{"formula": "Rh2CrGe", "sg": "P4/mmm", "xc": "HSE06", "calculated Eg [eV]": 0.00}
{"formula": "rhombohedral InAl4Sb4As", "sg": "R3m", "xc": "PET-OMat-S (machine-learned potential)", "remark": "without LO-TO splitting", "ω_max(Γ) [cm^-1]": 344}
{"formula": "Ta8Ru3Zn", "sg": "P4/mmm", "case": "at 12 GPa", "xc": "HISS+SOC", "calculated Eg [eV]": 0.00}
{"formula": "orthorhombic MnFe7", "sg": "Cmmm", "xc": "PBEsol+DMFT", "largest lasting magnetic moment of any d shell in the paramagnetic regime [μB]": 1.648, "maximum instantaneous local moment of a d shell [μB]": 2.452}
{"formula": "cubic boron arsenide", "sg": "F-43m", "xc": "r2SCAN", "heat of formation [eV/atom]": -0.10}
{"formula": "tetragonal rubidium perchlorate (RbClO4)", "sg": "I41/amd", "xc": "r2SCAN+rVV10", "heat of formation [eV/atom]": -0.78, "observed": "RbClO4 (Pnma): formation enthalpy -437.2 kJ/mol (298.15 K, evaluated thermochemical table)"}
{"formula": "MnFePt6", "sg": "P4/mmm", "xc": "r2SCAN", "resistivity–mean free path product along the worst axis [×10⁻¹⁶ Ω m²]": 10.6, "transport spin polarization [%]": 35}
{"formula": "hexagonal MgRh6As4", "sg": "P-6m2", "case": "(11-20) surface, outermost layer MgRh2As2, subsurface Rh", "xc": "r2SCAN", "WF [eV]": 4.51}